Calculated properties

Task: estimate the PET-MAD-S 1.6 (machine-learned potential) result for Y2Pt2Zn (Immm).
Answer: mean atomic volume 20.5 Å3/atom

Task: estimate the OFR2 result for AuFe3N (No. 221).
Answer: mean atomic volume 11.4 Å3/atom

Q: What does PET-OMAD-S+D3(BJ) (machine-learned potential) give for Al4SbAs3 (P21)?
A: The mean atomic volume is 21.4 Å3/atom.

Task: estimate the r²SCAN result for Al4CoFe3 (No. 123).
Answer: mean atomic volume 12.2 Å3/atom

Q: What does r²SCAN give for Pt3Ir6ZrHf2 (No. 12) (+1.5% isotropic strain within the (001) plane)?
A: The mean atomic volume is 15.9 Å3/atom.

In the lab, SrGeO3 (C2/c) shows a volume of 15.91 Å³/atom (293 K, diffraction).
Task: estimate the HSE06+D3 result for SrGeO3 (No. 221).
Answer: mean atomic volume 10.7 Å3/atom

As measured, Mo15Se19 (R-3c) has a volume of 22.53 Å³/atom (diffraction).
Q: What does r²SCAN give for Mo15Se19 (No. 176)?
A: The mean atomic volume is 23.3 Å3/atom.

Measurements on unstrained Pd (Fm-3m) find a volume of 14.75 Å³/atom (diffraction).
Task: estimate the MACE-MPA-0 (machine-learned potential) result for Pd (Fm-3m) (+1.6% uniaxial strain along [111]).
Answer: mean atomic volume 15.6 Å3/atom

Q: What does r²SCAN give for Al2Cu4ZrSc (No. 123)?
A: The mean atomic volume is 14.7 Å3/atom.

Q: What does GGA-PBEsol give for Si5S6 (C2/m) (-1.6% uniaxial strain along [100])?
A: The mean atomic volume is 16.8 Å3/atom.

Q: What does r²SCAN+rVV10 give for C10H14B2Cl4CuN2O4 (P-1)?
A: The mean atomic volume is 10.6 Å3/atom.

Task: estimate the r²SCAN result for PtPdSi2 (No. 99).
Answer: mean atomic volume 14.4 Å3/atom

Task: estimate the BEEF-vdW result for Pd2Ni2GeTi (No. 99).
Answer: mean atomic volume 14.5 Å3/atom

Q: What does r²SCAN give for SnGaMn6C2 (No. 123)?
A: The mean atomic volume is 13.3 Å3/atom.

Task: estimate the r²SCAN+U result for PuRb3O4 (No. 13).
Answer: mean atomic volume 19.9 Å3/atom

As measured, V3B2 (P4/mbm) has a volume of 10.02 Å³/atom (diffraction).
Q: What does r²SCAN+SOC give for V3B2 (No. 127)?
A: The mean atomic volume is 9.8 Å3/atom.

In the lab, unstrained Al4CO4 (Cmc21) shows a volume of 12.46 Å³/atom (diffraction).
Q: What does MACE-MPA-0 (machine-learned potential) give for Al4CO4 (No. 36) (uniaxial [100] strain of +0.5%)?
A: The mean atomic volume is 12.6 Å3/atom.

Q: What does r²SCAN give for Pd7Lu (No. 225)?
A: The mean atomic volume is 15.7 Å3/atom.

Q: What does r²SCAN give for Al3Ag6Ca2 (No. 167)?
A: The mean atomic volume is 20.1 Å3/atom.

Task: estimate the r²SCAN result for BaMgPdGa2 (Imm2).
Answer: mean atomic volume 22.9 Å3/atom

Task: estimate the PET-OMat-S (machine-learned potential) result for Sn8PdNi (No. 21).
Answer: mean atomic volume 24.3 Å3/atom

Q: What does revTPSS give for RuIn3 (P42/mnm)?
A: The mean atomic volume is 21.9 Å3/atom.

Task: estimate the GGA-PBEsol result for VTi2Si2C5 (P3m1).
Answer: mean atomic volume 11.5 Å3/atom

Task: estimate the r²SCAN+D3(BJ) result for Sn2HfSSe5 (No. 156) (uniaxial [1-100] strain of -0.75%).
Answer: mean atomic volume 25.4 Å3/atom